First-principles data

- a-Ge<sub>0.14</sub>Te<sub>0.34</sub>Se<sub>0.3</sub>S<sub>0.22</sub>: r2SCAN+rVV10 (remark: a learned potential made the glass) harmonic heat capacity (100 K) 0.205 J/(g K), harmonic heat capacity (150 K) 0.241 J/(g K), harmonic heat capacity (200 K) 0.261 J/(g K), harmonic heat capacity (250 K) 0.272 J/(g K), harmonic heat capacity (300 K) 0.278 J/(g K), harmonic heat capacity (400 K) 0.286 J/(g K)
- YPd<sub>3</sub>/H-terminated diamond(111) stack: r2SCAN meta-GGA interface energy 0.20 J/m²
- rock-salt CaO (Fm-3m), -1.2% biaxial strain in the (110) plane: DFT (PBEsol) hole mass (harmonic mean over directions) 0.843 m_e, energy relative to the unstrained cell 3.389 meV/atom, mean in-plane stress, positive in tension -3.088 GPa
- Y2Ge (Cmcm), spin-orbit: if heavy: phonons alone in r2SCAN, at 300 K phonon-limited resistivity at 300 K 62.38 μΩ cm, mean free path of electrons at 300 K in r2SCAN, with any correction for spin-orbit coupling 10.7 nm
- ζ-CoZn<sub>13</sub>: r2SCAN meta-GGA field gradient Vzz (Co) -1.23 ×10²¹ V/m², field gradient's asymmetry (Co) 0.14, quadrupole coupling size (Co) 12.4 MHz, highest NQR line (Co) 2.66 MHz
- AgBi<sub>5</sub>S<sub>8</sub> (F-43m, No. 216): r2SCAN+rVV10 energy above hull 65 meV/atom, cohesive energy 3.25 eV/atom, density 6.06 g/cm³, formation energy with spin-orbit coupling -0.237 eV/atom
- Li<sub>2</sub>Ca<sub>3</sub>Cl<sub>8</sub> (Cmce, No. 64): r2SCAN+rVV10 electrons per atom (filled shells, Cl 3p) 5.8, band centre from the valence band top (filled shells, Cl 3p) -1.29 eV
- Y<sub>3</sub>RuAg (C2/m, No. 12): r2SCAN meta-GGA elastic constant (C11) 144 GPa, elastic constant (C12) 39.9 GPa, elastic constant (C13) 38.2 GPa, elastic constant (C22) 114 GPa, elastic constant (C23) 45.4 GPa, elastic constant (C33) 95.3 GPa
- VCr<sub>3</sub>Rh<sub>12</sub> (P4/mmm, No. 123): r2SCAN meta-GGA log moment slope with log volume 1.88, hydrostatic bulk modulus 239 GPa
- ordered In<sub>0.5</sub>Al<sub>0.5</sub>N (P3m1, No. 156), ε<sub>biax</sub> = -0.5% in the (11-20) plane: r2SCAN meta-GGA energy relative to the unstrained cell 0.756 meV/atom, mean in-plane stress, positive in tension -1.673 GPa
- K<sub>3</sub>Y<sub>3</sub>ThTe<sub>8</sub> (R-3m, No. 166): r2SCAN+rVV10 formation energy -1.60 eV per atom
- La<sub>2</sub>Ni<sub>2</sub>SbAs (P-6m2, No. 187), (10-11) facet, outermost layer a half layer of La, subsurface Ni: r2SCAN meta-GGA work function 2.75 eV
- Ag<sub>2</sub>Zr<sub>3</sub>OF<sub>12</sub> (R-3m, No. 166): r2SCAN meta-GGA bulk over shear modulus 2.21, longitudinal sound speed 4.97 km/s, transverse sound speed 2.64 km/s, mean sound speed 2.95 km/s, Debye temperature 377 K, minimum lattice thermal conductivity 1.0 W/(m K)
- LaCoH<sub>6</sub> (R-3m, No. 166), ε<sub>biax</sub> = -1.5% in the (0001) plane, all other strains zero: r2SCAN meta-GGA lowest optical phonon at the zone centre (negative if imaginary) 109.6 cm⁻¹, mean electronic relative permittivity 6.602, long-wavelength refractive index (mean over directions) 2.569, birefringence (extraordinary less ordinary index) 0.048
- RuSi<sub>4</sub>P<sub>4</sub> (P1, No. 1): r2SCAN meta-GGA (remark: signs depend on the cell's orientation) Pockels coefficient (r22) 0.61 pm/V, Pockels coefficient (r11) 0.49 pm/V, Pockels coefficient (r32) 0.36 pm/V, Pockels coefficient (r12) 0.31 pm/V, Pockels coefficient (r33) 0.25 pm/V, Pockels coefficient (r23) 0.22 pm/V
- α-KNO3 (Pnma): r2SCAN meta-GGA energy above hull 0.0 meV/atom, cohesive energy 3.89 eV/atom, density 2.16 g/cm³; vs lab value: cohesive energy 1804.1 kJ/mol (enthalpy of atomisation at 298.15 K), density 2.1 g/cm³ (specific gravity)
- Na<sub>3</sub>Ce<sub>5</sub>Cl<sub>18</sub> (P-6, No. 174): r2SCAN+U magnetic moment 0.12 μB per atom
- Ga<sub>2</sub>SSe<sub>2</sub> (Cc, No. 9): r2SCAN meta-GGA transverse speed of sound in a polycrystal 2.302 km/s, elastic Debye temperature 261.7 K
- double perovskite Ba<sub>2</sub>NiMoO<sub>6</sub> (Fm-3m, No. 225): r2SCAN+U volume 13.1 Å³ per atom; vs lab value: volume 13.03 Å³/atom (diffraction)
- NiIrPt<sub>2</sub> (Cmmm, No. 65): r2SCAN meta-GGA interband ε2 (0.5 eV) 141, interband ε2 (0.75 eV) 74, interband ε2 (1 eV) 48, interband ε2 (1.25 eV) 36, interband ε2 (1.5 eV) 32, interband ε2 (2 eV) 24
- PbInNpCl<sub>6</sub> (P-31c, No. 163): r2SCAN+U volume 34.7 Å³ per atom
- SrAgAu<sub>2</sub>In (I-4m2, No. 119): r2SCAN meta-GGA states at the Fermi level 0.31 per eV per atom
- Ta2Co2AlSb (I-42d), (101) surface, ending in half a plane of Co over TaSb, Co and TaAl, from the bulk band edges: HSE06 hybrid DFT surface electron affinity 3.40 eV
- Ca<sub>5</sub>As<sub>4</sub> (Cmce, No. 64), hole transport: HSE06+SOC Seebeck coefficient at 900 K (doping 1e+18 per cm³) 51 μV/K, Seebeck coefficient at 900 K (doping 1e+19 per cm³) 361 μV/K, Seebeck coefficient at 900 K (doping 1e+20 per cm³) 217 μV/K, Seebeck coefficient at 900 K (doping 1e+21 per cm³) 81 μV/K